DFT results

Compound	Symmetry	Case	measured	Method	Mean atomic volume [Å³/atom]
monoclinic Pb<sub>2</sub>Sb<sub>2</sub>O<sub>7</sub>	C2/m	-	Pb2Sb2O7 (Fd-3m): volume = 12.78 Å³/atom (diffraction)	SOGGA	18.3
monoclinic C<sub>15</sub>H<sub>17</sub>CuN<sub>5</sub>O	P2<sub>1</sub>	-	-	r2SCAN+rVV10	8.9
orthorhombic Si<sub>7</sub>C	Pmm2	+2.4% uniaxial strain along [010]	-	PBEsol	17.3
MgZnTe2	Pmc21	+1.2% biaxial strain in the (100) plane	-	PBEsol	31.0
orthorhombic V<sub>11</sub>Mn	Immm	-	-	optPBE-vdW	13.2
trigonal TaNb<sub>2</sub>SiC<sub>4</sub>	P3m1	P3m1 order with 30% unlike pairs	-	PBEsol	13.0
Ba2PtPdSn4	Amm2	-	-	PBEsol	26.5
double perovskite La2NiRuO6	-	-	volume = 12.28 Å³/atom (diffraction)	r2SCANh	12.2